marcasite-type FeSe2 (Pnnm): calculated and measured properties

### Bulk modulus
| source | value | notes |
|---|---|---|
| vdW-DF3-opt2 | 128 GPa | calculated |
| rev-vdW-DF2 | 126 GPa | calculated |
| PET-OMat-S+D3(BJ) (machine-learned potential) | 139 GPa | calculated |
| PBE | 119 GPa | calculated |
| revPBE+D3 | 135 GPa | calculated |
| PBEsol, Reuss's bound at 300 K, on the crystal relaxed again in that | 133 GPa | calculated |
| LDA | 149 GPa | calculated |
| r2SCAN | 125 GPa | calculated |
| r²SCAN, Reuss's bound at 300 K | 120 GPa | calculated |
| OFR2 | 134 GPa | calculated |
| HSE06 | 108 GPa | calculated |
| BEEF-vdW | 109 GPa | calculated |
| PBE0 | 108 GPa | calculated |
| PBE+D3 | 131 GPa | calculated |
| lab | 121.6 GPa | marcasite-type orthorhombic, single crystal, 300 K, single-crystal X-ray microdiffraction in diamond anvil cell |

### Density
| source | value | notes |
|---|---|---|
| r²SCAN+rVV10 | 7.28 g/cm³ | calculated |
| PBE+D3(BJ) | 7.353 g/cm³ | calculated |
| LDA | 7.584 g/cm³ | calculated |
| r2SCAN | 7.19 g/cm³ | calculated |
| PBE | 7.075 g/cm³ | calculated |
| PBEsol | 7.435 g/cm³ | calculated |
| lab | 7.134 g/cm³ | 300 K |
| lab | 7.21 g/cm³ | ferroselite |

### Debye temperature
| source | value | notes |
|---|---|---|
| optB88-vdW | 458 K | calculated |
| RPBE | 450 K | calculated |
| PBE+U | 266 K | calculated |
| PET-MAD-S 1.6 (machine-learned potential) | 459.1 K | calculated |
| BEEF-vdW | 449 K | calculated |
| LAK | 295 K | calculated |
| PBE0 | 478 K | calculated |
| LDA | 496 K | calculated |
| PBE | 460.9 K | calculated |
| HSE06+D3 | 499 K | calculated |
| r²SCAN+rVV10 | 489 K | calculated |
| PBEsol | 486.2 K | calculated |
| r2SCAN | 485 K | calculated |
| HSE06 | 477 K | calculated |
| lab | 366 K | calorimetric, low-temperature limit |

### Band gap
| source | value | notes |
|---|---|---|
| HSE06 | 1.59 eV | calculated |
| optB86b-vdW | 0.33 eV | calculated |
| mBJ | 1.13 eV | calculated |
| PW91 | 0.36 eV | calculated |
| PBE0 | 2.21 eV | calculated |
| GW (G0W0@PBE) | 0.64 eV | calculated |
| PBEsol | 0.31 eV | calculated |
| PBE | 0.36 eV | calculated |
| r2SCAN | 0.79 eV | calculated |
| LDA | 0.28 eV | calculated |
| r²SCAN+D3 | 0.80 eV | calculated |
| r²SCAN+rVV10 | 0.79 eV | calculated |
| r²SCAN+D4 | 0.80 eV | calculated |
| GW (G0W0@PBEsol) | 0.69 eV | calculated |
| lab | 0.9 eV | - |

### Heat capacity at 300 K
| source | value | notes |
|---|---|---|
| r2SCAN | 68.64 J/(K mol FeSe2) | calculated |
| PBEsol | 68.25 J/(K mol FeSe2) | calculated |
| PET-OMAD-S (machine-learned potential) | 69.03 J/(K mol FeSe2) | calculated |
| lab | 72.9 J/(mol K) | heat capacity, 298 K |
| lab | 72.96 J/(mol K) | heat capacity, marcasite, 298.68 K |

### Formation energy
| source | value | notes |
|---|---|---|
| PBEsol | -0.467 eV/atom | calculated |
| SCAN | -0.38 eV/atom | calculated |
| SevenNet-0 (machine-learned potential) | -0.375 eV/atom | calculated |
| r2SCAN | -0.301 eV/atom | calculated |
| HSE06 | -0.246 eV/atom | calculated |
| r²SCANh | -0.241 eV/atom | calculated |
| PBE | -0.357 eV/atom | calculated |
| OFR2 | -0.437 eV/atom | calculated |
| vdW-DF-cx | -0.435 eV/atom | calculated |
| PBE0 | -0.256 eV/atom | calculated |
| PET-OMat-S (machine-learned potential) | -0.361 eV/atom | calculated |
| MS2 | -0.51 eV/atom | calculated |
| PET-OMat-S+D3(BJ) (machine-learned potential) | -0.457 eV/atom | calculated |
| LDA | -0.478 eV/atom | calculated |
| lab | -108.7 kJ/mol, or -0.3755 eV/atom | formation enthalpy, powder, 298.15 K, assessed thermochemical data |
| lab | -109 kJ/mol, or -0.376 eV per atom | formation enthalpy, at 298 K |
| lab | -108.7 kJ/mol, or -0.37553 eV/atom | formation enthalpy, 298 K |